crystal & space group & system & functional & remark & result & expt. \\
\hline
lithium orthosilicate & P-43n, #218 & - & PBE0 & - & computed energy gap 8.33 eV & - \\
ordered BaAlGe0.5Si0.5 & Imm2, #44 & - & anisotropic Eliashberg theory in PBEsol & - & Tc obtained by solving the anisotropic Eliashberg equations 6.1 K & - \\
indium monosulfide & I4/mcm, #140 & - & r²SCAN+rVV10 & - & volume 24.8 Å^3/atom & InS (Pnnm): volume = 23.29 Å³/atom (diffraction) \\
Ni3 Sn2 Te2 & R-3m, #166 & - & PET-MAD-S 1.6 (machine-learned potential) & - & volume 19.4 Å^3/atom & - \\
Cl5 Cs2 Pd1 & I4/mmm, #139 & - & r²SCAN+rVV10 & - & total magnetic moment per atom 0.00 μ_B/atom & - \\
LaYSe2 & R-3m & - & r2SCAN meta-GGA & - & enthalpy of formation -2.14 eV atom⁻¹ & - \\
zinc-blende mercury selenide & - & P = 4 GPa & AM05 & - & volume 27.2 Å^3/atom & HgSe (F-43m) at ambient pressure: volume = 28.15 Å³/atom (diffraction) \\
Cd2 O6 Te1 Zn1 & R3, #146 & - & G0W0 with spin-orbit coupling & - & computed energy gap 2.89 eV & - \\
Ge2 O7 Tl1 Y1 & C2, #5 & - & HSE06 hybrid DFT & - & computed energy gap 3.65 eV & - \\
ZnNiGa2S4 & I-4 & - & HSE06 hybrid DFT & - & computed energy gap 0.86 eV & - \\
beta-gallium(III) selenide & - & under biaxial strain of -2.25% in the (001) plane & GGA-PBEsol & - & volume 23.5 Å^3/atom & unstrained Ga2Se3 (Cc): volume = 24.56 Å³/atom (diffraction) \\
Rb2SnF6 & Fm-3m & - & r²SCAN+U & - & computed minimum vertical gap between the valence and conduction bands 6.64 eV & - \\
Sc7U2S10 & Pm & metal: Li & r²SCAN+rVV10 & - & reductive stability limit versus lithium metal 0.98 V; gravimetric lithium storage capacity in the initial reduction step 24 mAh/g & - \\
Ba1 Ge3 Mg3 Sr2 & P21/m, #11 & - & GGA-PBE & - & total magnetic moment per atom 0.00 μ_B/atom & - \\
Lu1 Pd2 Y1 & Fm-3m, #225 & - & r2SCAN meta-GGA & - & mass density 9.57 g/cm3; atomization energy per atom 5.07 eV atom⁻¹; DOS at the Fermi level 0.539 per eV per atom & - \\
B1 yttrium monosulfide & - & uniaxial strain ∥ [110]: +2%, transverse dimensions constant & r2SCAN meta-GGA & - & lowest ω_opt(Γ) (< 0 if imaginary) 273.5 1/cm; electron-phonon coupling strength λ 0.846; mean free path le of conduction electrons at room temperature 3.420 nm & - \\
Se10 Ta3 V1 & Amm2, #38 & - & r2SCAN meta-GGA & doubtful & electron effective mass m* 1.26 mₑ & - \\
As1 Co1 Li1 & P4/nmm, #129 & - & r2SCAN meta-GGA & - & volume 14.3 Å^3/atom & - \\
B2 PdCu & - & - & SCAN & doubtful & DOS near EF (about ±0.2 eV) 0.604 states/eV per atom & - \\
Rb34 S24 Sr7 & P1, #1 & - & r2SCAN meta-GGA & - & volume 37.2 Å^3/atom & - \\
cubic strontium chloride & - & under biaxial strain of +1% in the (001) plane & PET-OMat-S (machine-learned potential) & - & lowest ω_opt(Γ) (< 0 if imaginary) 121.7 1/cm; average lattice thermal conductivity at room temperature 1.597 W/(m·K); κph(300 K) perpendicular to the c axis 1.583 W/(m·K); c-axis component of the lattice thermal conductivity tensor at room temperature 1.624 W/(m·K); average lattice thermal conductivity of the isotopically pure crystal at room temperature 1.603 W/(m·K) & unstrained SrCl2 (Fm-3m): thermal conductivity = 2.2074 W/(m K) (ceramic, 299.01 K, hot pressed with 3 vol% TiO2, corrected for TiO2 and radiation, radial heat flow), thermal conductivity = 2.3 W/(m K) (300 K) \\
ZnThN2 & R-3m & temperature: 300 & Boltzmann equation in PET-MAD, on a structure that the potential relaxed and DFT didn't & - & MLIP-BTE fraction of phonon thermal conductivity arising from intermode tunneling at room temperature 1 %; relative contribution of four-phonon processes to the scattering of heat-carrying modes at room temperature, from the Boltzmann transport equation with a machine-learned potential 8 %; mean free path above which phonons carry half of the heat at room temperature (Boltzmann transport, machine-learned potential) 80.3 nm & - \\
Ag1 Cu1 F6 Rb2 & P4/mmm, #123 & - & r2SCAN meta-GGA & - & volume 15.2 Å^3/atom & - \\
A15 V3Ir & - & - & GGA-PBEsol & - & mass density 10.83 g/cm3; average distance from each atom to its closest neighbor 2.435 Å; lattice parameter a 4.730 Å; average distance from the Ir site to its 12 nearest neighbors 2.644 Å & a = 4.785 Å (Cr3Si type) \\
HfZrTi2N4 & Cmmm & - & PET-OMat-S (machine-learned potential) & - & enthalpy of formation -1.76 eV atom⁻¹ & - \\
K2BiNbO6 & Pmm2 & - & optB86b-vdW & - & computed energy gap 0.00 eV & - \\
beta-Ag2Te & P21/c & - & r²SCAN+rVV10 & - & mass density 8.24 g/cm3; E_hull (compound itself excluded from the hull) 34 meV atom⁻¹; atomization energy per atom 3.00 eV atom⁻¹; DOS at the Fermi level 0.00 per eV per atom & density = 8.4 g/cm³ (hessite, calculated from X-ray cell), cohesive energy = 2.82 eV per atom (heats of formation) \\
MgPH & C2 & - & r²SCAN, of the electrons alone, at long wavelengths & - & RI 2.299; optical anisotropy Δn 0.062 & - \\
Cr2Be3Si & P63/mmc & - & r2SCAN meta-GGA & - & elastic shear modulus 149 GPa; Young's modulus 309 GPa & - \\
Cl2 O3 Si2 & P321, #150 & - & optB86b-vdW & - & computed energy gap of a single layer in vacuum 5.94 eV & - \\
K3MoN3 & C2/m & - & r2SCAN meta-GGA & - & mass density 3.02 g/cm3; atomization energy per atom 3.71 eV atom⁻¹ & - \\
Cl2 O1 V2 & Fddd, #70 & double counting: following, kelvin: 600 & PBEsol+DMFT at 600 K & - & proportion of states on the magnetic ions at the poorer edge of the DMFT band gap, defined as 0 if the gap is absent or set by a broad band 89 % & - \\